{"compound": "tetragonal NaBaAgVSe4", "space_group": "I-4, No. 82", "method": "PBEsol+SOC", "density of states N(E) averaged over approximately EF ± 0.2 eV [states/eV per atom]": 0.454, "maximum atom-resolved spin moment [Bohr magnetons]": 1.074, "magnitude of the largest atomic orbital magnetic moment [Bohr magnetons]": 0.017}
{"compound": "hexagonal Hf2Mn2Al3", "space_group": "P6/mmm, No. 191", "method": "PET-OMat-S (machine-learned potential)", "remark": "not the ground state", "formation energy per atom [eV atom⁻¹]": -0.17}
{"compound": "tetragonal Sr2MgPd3Sb4", "space_group": "P-4m2, No. 115", "method": "r2SCAN", "modulus of elasticity in shear [GPa]": 21.7, "Young's modulus [GPa]": 59.2, "lateral contraction ratio ν": 0.36, "density ρ [g/cc]": 6.88, "inverse volume compressibility [GPa]": 71.0, "universal anisotropy index A^U": 0.12}
{"compound": "orthorhombic Mg2CdO3", "space_group": "Immm, No. 71", "method": "r2SCAN+rVV10", "density ρ [g/cc]": 5.45, "energy above the convex hull of competing phases [meV/atom]": 85, "cohesive energy Ec [eV atom⁻¹]": 4.62}
{"compound": "orthorhombic Ag2SnSSe2", "space_group": "Cmc21, No. 36", "method": "r2SCAN", "minimum optical phonon frequency ω_min at the Γ point (imaginary modes negative) [1/cm]": 23.84, "directionally averaged lattice thermal conductivity κL at 300 K [W/mK]": 0.451, "average κL at 300 K (isotopically pure) [W/mK]": 0.451}
{"compound": "CaAgAs", "space_group": "Pnma", "method": "r2SCAN", "main component Vzz of the EFG tensor at As [×10²¹ V/m²]": 12.7, "ηQ(As)": 0.46, "absolute value of the nuclear quadrupole coupling constant of arsenic [MHz]": 95.9, "highest-frequency As NQR line [MHz]": 49.6}
{"compound": "orthorhombic La7In3N2", "space_group": "Cmmm, No. 65", "method": "r2SCAN", "ε2 at 3 eV excluding the intraband (Drude) term": 8.8, "ε2 at 5 eV excluding the intraband (Drude) term": 7.6}
{"compound": "monoclinic Ho2Si4CN6", "space_group": "P21/c, No. 14", "system": "C_N center, atomic position 4e: 0.46, 0.71, 0.99", "method": "r2SCAN with HSE06 band edges", "remark": "4f levels left out", "(0/+1) CTL above the VBM [eV]": 0.49, "(0/+1) CTL below the CBM [eV]": 3.93, "(-1/0) CTL above the VBM [eV]": 1.62, "(-1/0) CTL below the CBM [eV]": 2.80}
{"compound": "monoclinic In3Ga2Sn4", "space_group": "C2/c, No. 15", "method": "r2SCAN", "DOS at the Fermi level (SOC included) [per eV per atom]": 0.36}
{"compound": "4H-SiC/amorphous Ti0.8La0.2O1.16N0.5 interface", "method": "r2SCAN with hybrid band edges", "remark": "a learned potential made the glass", "VBO (4H-SiC − Ti0.8La0.2O1.16N0.5) [eV]": 0.805}
{"compound": "tetragonal BaMg2In2", "space_group": "P4/nmm, No. 129", "method": "r2SCAN", "K0 [GPa]": 35}
{"compound": "tetragonal Nb8In", "space_group": "I4/mmm, No. 139", "method": "r2SCAN", "resistivity at 300 K with current parallel to a [μΩ·cm]": 91, "ρc(300 K) [μΩ·cm]": 27}
{"compound": "cubic Ti", "space_group": "Pm-3n, No. 223", "expt.": "Ti (P63/mmc): volume 17.66 Å³/atom (diffraction)", "method": "PBEsol", "cell volume per atom [Å3/atom]": 16.7}
{"compound": "CuBTeS", "space_group": "Cc", "method": "r2SCAN", "modulus of elasticity in shear [GPa]": 53, "Young's modulus [GPa]": 134}
{"compound": "cubic Sr6ZrO8", "space_group": "Fm-3m, No. 225", "method": "r2SCAN", "density ρ [g/cc]": 4.74, "energy above the convex hull of competing phases [meV/atom]": 19, "cohesive energy Ec [eV atom⁻¹]": 5.76}
{"compound": "rhombohedral GdOH", "space_group": "R-3m, No. 166", "method": "GAM", "K0 [GPa]": 93}
{"compound": "monoclinic Sr2Au6ZnGe", "space_group": "C2/m, No. 12", "method": "r2SCAN", "ε2 at 3 eV excluding the intraband (Drude) term": 6.5, "ε2 at 5 eV excluding the intraband (Drude) term": 4.3}
{"compound": "trigonal Co2PtNi3", "space_group": "P3m1, No. 156", "method": "EAM (force field)", "remark": "without LO-TO splitting", "top zone-centre optical mode [1/cm]": 308}
{"compound": "Hf6WO6N6", "space_group": "R-3", "method": "r2SCAN", "modulus of elasticity in shear [GPa]": 105, "Young's modulus [GPa]": 275}
{"compound": "monoclinic PaS3", "space_group": "P21/m, No. 11", "method": "r2SCAN+rVV10", "density of electronic states at εF [per eV per atom]": 0.22}
{"compound": "monoclinic GaTi5S8", "space_group": "Cm, No. 8", "method": "r2SCAN", "N_4s(EF) of Ga in states/(eV·Ga atom)": 0.018, "N_4p(EF) of Ga in states/(eV·Ga atom)": 0.074, "N_3d(EF) of Ti in states/(eV·Ti atom)": 0.95, "N_3p(EF) of S in states/(eV·S atom)": 0.076}
{"compound": "monoclinic Bi2SiO5", "space_group": "C2/c, No. 15", "method": "r2SCAN", "electron polaron coupling constant α": 3.27, "electron polaron binding energy [meV]": 168, "electron polaron mass [m_e]": 2.0, "average longitudinal optical (LO) phonon energy [meV]": 49}
{"compound": "trigonal Ti2SnO6", "space_group": "P-31m, No. 162", "system": "mobile electrons", "method": "HSE06 + SOC", "Seebeck coefficient at 900 K and a carrier concentration of 1e+18 cm⁻³ [uV/K]": -678, "Seebeck coefficient at 900 K and a carrier concentration of 1e+19 cm⁻³ [uV/K]": -480, "Seebeck coefficient at 900 K and a carrier concentration of 1e+20 cm⁻³ [uV/K]": -286, "Seebeck coefficient at 900 K and a carrier concentration of 1e+21 cm⁻³ [uV/K]": -122}
{"compound": "hexagonal Ti7Ni3", "space_group": "P63mc, No. 186", "system": "(11-22) surface, NSP calculation", "method": "r2SCAN", "surface formation energy [J/m²]": 2.13}
{"compound": "Y2Co5Ni5", "space_group": "Pmmm", "method": "r2SCAN", "cell volume per atom [Å3/atom]": 13.6}
{"compound": "chalcopyrite BeSnP2", "system": "Sn_P center", "method": "DD-RSH-CAM", "(0/+1) CTL above the VBM [eV]": 0.41, "(0/+1) CTL below the CBM [eV]": 1.28, "(-1/0) CTL above the VBM [eV]": 0.93, "(-1/0) CTL below the CBM [eV]": 0.77}
{"compound": "hexagonal La5InSn3", "space_group": "P63/mcm, No. 193", "method": "r2SCAN", "magnetization M [Bohr magnetons per atom]": 0.32}
{"compound": "monoclinic Ba8IrIn2", "space_group": "C2/m, No. 12", "method": "r2SCAN", "N_5d(EF) of Ba in states/(eV·Ba atom)": 0.65, "N_5d(EF) of Ir in states/(eV·Ir atom)": 0.20, "N_5s(EF) of In in states/(eV·In atom)": 0.011, "N_5p(EF) of In in states/(eV·In atom)": 0.69}
{"compound": "monoclinic Y2(CN2)3", "space_group": "C2/m, No. 12", "system": "p-type transport", "method": "HSE06 + SOC", "Seebeck coefficient at 600 K and a carrier concentration of 1e+18 cm⁻³ [uV/K]": 704, "Seebeck coefficient at 600 K and a carrier concentration of 1e+19 cm⁻³ [uV/K]": 506, "Seebeck coefficient at 600 K and a carrier concentration of 1e+20 cm⁻³ [uV/K]": 310, "Seebeck coefficient at 600 K and a carrier concentration of 1e+21 cm⁻³ [uV/K]": 129}
{"compound": "monoclinic Mg2Cd2Hg2S4TeSe", "space_group": "Cm, No. 8", "system": "(1+1) SL", "method": "PET-OMat-S (machine-learned potential)", "formation energy per atom [eV atom⁻¹]": -0.65}
{"compound": "monoclinic Zr4Co2In4Sn", "space_group": "P2/m, No. 10", "system": "(001) surface, terminated by a half-occupied layer of Sn over ZrIn", "method": "r2SCAN", "direction-averaged surface stress (tensile positive) [N/m]": 1.4}
{"compound": "cubic Rb4InGe3Br12", "space_group": "Im-3m, No. 229", "method": "r2SCAN+rVV10", "CIELAB lightness L*": 62, "a* value": -9, "CIE 1976 b* coordinate": 1, "chroma C*": 9}